How well do first-principles methods describe CaC2-type BaO2?

Formation energy. Calculations give -2.016 eV/atom with SevenNet-0+D3(BJ) (machine-learned potential), -2.143 eV/atom with r2SCAN+D3, -2.154 eV/atom with RPA@r2SCAN, -1.721 eV/atom with revPBE, -1.912 eV/atom with HSE06 hybrid DFT, -2.013 eV/atom with BEEF-vdW, -2.176 eV/atom with optPBE-vdW, -1.883 eV/atom with DFT (PBE), -1.964 eV/atom with DFT (PBEsol), -2.087 eV/atom with r2SCAN meta-GGA, -1.938 eV/atom with PBE0, -2.094 eV/atom with rev-vdW-DF2, -2.255 eV/atom with DFT-LDA and -2.036 eV/atom with MACE-MPA-0 (machine-learned potential). Measurements give -629.7 kJ/mol, or -2.175 eV/atom (formation enthalpy, 298 K), -634.3 kJ/mol, or -2.191 eV/atom (formation enthalpy, single crystal, 298 K), -628 kJ/mol, or -2.17 eV/atom (formation enthalpy) and -634 kJ/mol, or -2.19 eV/atom (formation enthalpy, 298 K).

Entropy at 300 K. Calculations give 91.5 J/(K mol BaO2) with DFT (PBEsol) and 90.66 J/(K mol BaO2) with PET-OMAD-S (machine-learned potential). In the lab it is 22.62 cal/(mol K) (standard entropy, 298 K), 22.25 cal/(mol K) (standard entropy, 298 K) and 93.1 J/(mol K) (standard entropy, 298 K).

Static dielectric constant. Calculations give 17.6 with revPBE+D3, 13.46 with DFT-LDA, 13.56 with r2SCAN+D3(BJ)-ATM, 15.8 with HSE06 hybrid DFT, 25 with RPBE, 13.4 with r2SCAN+D3, 14 with r2SCAN meta-GGA, 23.1 with revPBE, 12.8 with r2SCAN0, 15.89 with DFT (PBEsol), 18.45 with DFT (PBE), 15.2 with PBE0, 13.6 with r2SCAN+D4 and 19.5 with BLYP. Experiment gives 10.7 (298 K, at 2 MHz).

Density. Calculations give 5.67 g/cm³ with PBE0, 5.65 g/cm³ with r2SCAN meta-GGA, 5.73 g/cm³ with r2SCAN0, 5.74 g/cm³ with r2SCAN+U+rVV10, 5.664 g/cm³ with HSE06 hybrid DFT, 5.68 g/cm³ with r2SCANh, 5.69 g/cm³ with rev-vdW-DF2, 5.74 g/cm³ with r2SCAN+rVV10, 5.447 g/cm³ with DFT (PBE) and 5.849 g/cm³ with DFT (PBEsol). Measurements give 5.43 g/cm³ (tetragonal).

Bulk modulus. Calculations give 90.96 GPa with DFT-LDA, 76.4 GPa with PET-OMAD-S (machine-learned potential), 82 GPa with r2SCAN+rVV10, 83.83 GPa with MACE-MPA-0 (machine-learned potential), 80.2 GPa with AFQMC on the volume (with the RPA's size correction), 67.62 GPa with PBE+D3, 77 GPa with r2SCAN meta-GGA, 65.95 GPa with PET-OMat-S (machine-learned potential), 79.33 GPa with DFT (PBEsol) and 66.97 GPa with DFT (PBE). In the lab it is 105 GPa.

Volume. Calculations give 16.99 Å³/atom with SevenNet-0+D3(BJ) (machine-learned potential), 16.85 Å³/atom with PET-OMat-S+D3(BJ) (machine-learned potential), 16.59 Å³/atom with r2SCAN meta-GGA, 15.76 Å³/atom with PET-OMAD-S+D3(BJ) (machine-learned potential), 16.53 Å³/atom with PBE0, 17.41 Å³/atom with MACE-MPA-0 (machine-learned potential), 15.97 Å³/atom with HSE06+D3, 16.54 Å³/atom with HSE06 hybrid DFT, 16.77 Å³/atom with revPBE+D3, 17.08 Å³/atom with MACE-MPA-0+D3(BJ) (machine-learned potential), 16.32 Å³/atom with r2SCAN+U+rVV10, 16.98 Å³/atom with DFT (PBE), 17.8 Å³/atom with BLYP and 16.03 Å³/atom with DFT (PBEsol). In the lab it is 16.33 Å³/atom (diffraction) and 16.52 Å³/atom (diffraction).

Lattice constant c. Calculations give 6.923 Å with DFT (PBE), 6.819 Å with r2SCAN0, 6.812 Å with r2SCAN+rVV10, 7.133 Å with RPBE, 6.828 Å with r2SCAN+D3, 7.046 Å with BLYP, 6.855 Å with PBE0, 6.857 Å with HSE06 hybrid DFT, 6.847 Å with PBE+D3, 6.858 Å with r2SCAN meta-GGA, 6.952 Å with B3LYP, 6.752 Å with DFT (PBEsol), 6.64 Å with DFT-LDA and 6.835 Å with r2SCAN+D4. In the lab it is 6.851 Å (C11, tetragonal), 6.841 Å (CaC2 type) and 6.779 Å (diffraction).